Computed values

## trigonal CoNi2InSb (P3m1, no. 156)
r2SCAN results
mass density: 8.978 g/cm³
nearest-neighbor distance averaged over all atoms: 2.478 Å
lattice parameter a: 4.116 Å
lattice constant c: 5.205 Å
mean Co-site bond distance (CN = 11): 2.666 Å

## BaZnGa2 (R-3m)
r2SCAN results
energy width ΔE of the hyperbolic window: 0.15 eV
average interband contribution to Im(ε) in the 800–2500 nm range: 25

## Ti6Co5Pd (Immm)
r2SCAN+SOC results
spin contribution to the magnetization: 0.37 T

## monoclinic US2I2 (C2/m, no. 12)
r2SCAN+rVV10 results
effective electron mass at 8° to the a direction: 8.7 m_0
effective electron mass at 8° to the ab-plane normal: 44 m_0

## triclinic C8H8ClN3S (P-1, no. 2)
r2SCAN+SOC results
r²SCAN energy gap with spin-orbit interaction: 2.63 eV

## monoclinic RbKP2F8 (C2, no. 5), lattice fixed to that of RbKAs2F8
HSE06+BSE results
Eb^exc of the direct-exciton ground state: 2.247 eV
E_opt (first bright exciton): 4.160 eV
index of refraction at 589 nm (excitons included): 1.566

## orthorhombic Ca2YPt (Amm2, no. 38)
r2SCAN results
density of states at the Fermi level with spin-orbit coupling: 0.64 per eV per atom
binding energy per atom relative to free atoms (SOC included): 3.95 eV per atom

## YSc2HfP4 (P2/m)
r2SCAN results
reflectivity (450 nm): 40 %
reflectivity (550 nm): 39 %
reflectivity (633 nm): 35 %
reflectivity (650 nm): 35 %

## MgVPd2 (P4/mmm)
r2SCAN results
mean Bader charge on magnesium atoms: 1.56 e
mean Bader charge on vanadium atoms: 1.04 e
mean Bader charge on palladium atoms: -1.30 e

## orthorhombic Sr3CaMn2Ti2O12 (Cmm2, no. 35)
r2SCAN+U results
valence band effective density of states Nv at 300 K: 1.7e+20 per cm³
E(VB) − E(VB−1) in the spin channel of the valence-band maximum: 0.00 eV
energy offset to the valence-band maximum of the other spin channel: 0.07 eV

## tetragonal Ta3Ge (I-4, no. 82)
r2SCAN results
frequency-pressure slope of the highest phonon mode: 2.0 cm-1/GPa
mode Grüneisen parameter γ of the highest optical phonon: 1.54
min. Grüneisen γ (modes ≥ 50 cm-1): 0.6
bulk modulus of elasticity: 211 GPa

## Cd2Zr3O8 (C2/m)
PBEsol results
volume: 14.1 Å3/atom

## hexagonal Ba3CrN3 (P63/m, no. 176)
HSE06 results
calculated energy band gap: 0.00 eV

## La2CoMnO6 (R-3), at 600 K
r2SCAN+U results
lattice heat conductivity: 1.5 W/m-K
isotopically pure κph: 1.5 W/m-K
lattice thermal conductivity κL for 100 nm grains: 1.4 W/m-K
phononic thermal diffusivity: 0.44 mm²/s
isochoric heat capacity Cv: 3.31 MJ/(m³ K)
anharmonic phonon line width in % of frequency (heat-capacity-weighted average): 7.7

## trigonal TiW2Se4Te2 (P3m1, no. 156)
PBEsol+DMFT results
maximum long-time d-shell magnetic moment in the paramagnetic phase: 0.226 μB
maximum short-time (τ = 0) d-shell moment: 1.631 μB
ratio of the quasiparticle effective mass to the band mass: 1.127

## tetragonal TaZrCrRu (P4mm, no. 99)
rev-vdW-DF2 results
calculated energy band gap: 0.00 eV

## UNpCl6 (R-3)
r2SCAN+U results
magnitude of the U spin magnetic moment with spin-orbit coupling: 2.62 μB
magnitude of the Np spin magnetic moment with spin-orbit coupling: 3.57 μB
net spin moment with SOC: 6.78 μB per formula unit

## Ba2GeS5 (Cm)
r2SCAN+rVV10 results
remark: without LO-TO splitting
highest phonon wavenumber at q = 0 (without LO–TO splitting): 494 cm^-1

## cubic BaZrO3(100) deposited on tetragonal GeO2(100), fit 2
r2SCAN+rVV10 results
ideal work of separation: 0.622 J/m2
minimum atom–atom distance between film and substrate: 2.48 Å
interfacial dipole energy: -0.354 eV

## crystalline Ti on amorphous HfSiO4 with 2 O/nm² between them
r2SCAN results
remark: a learned potential made the glass; this method failed its lab check
effective work function (EWF): 3.835 eV

## hexagonal V3Te4 (P63/m, no. 176)
r2SCAN results
volume: 23.5 Å3/atom
experimental value: V3Te4 (C2/m): volume = 22.29 Å³/atom (diffraction)

## Ag(001) on TiC(001) (rock salt structure)
r2SCAN+rVV10 results
ideal work of separation: 1.61 J/m2
work of adhesion Wad (at most 2γ_metal): 1.61 J/m2
equilibrium contact angle: 76.1 deg
equilibrium interfacial distance d0: 2.34 Å

## tetragonal Y2PtN2 (I4/mmm, no. 139)
MACE-MPA-0 (machine-learned potential) results
min. optical phonon freq. at Γ (imag. as negative): 91.18 cm^-1

## orthorhombic In3Al2N2P3 (Imm2, no. 44), (010) facet, 7.7 Å thick
PBEsol results
surface electron affinity χ: 4.43 eV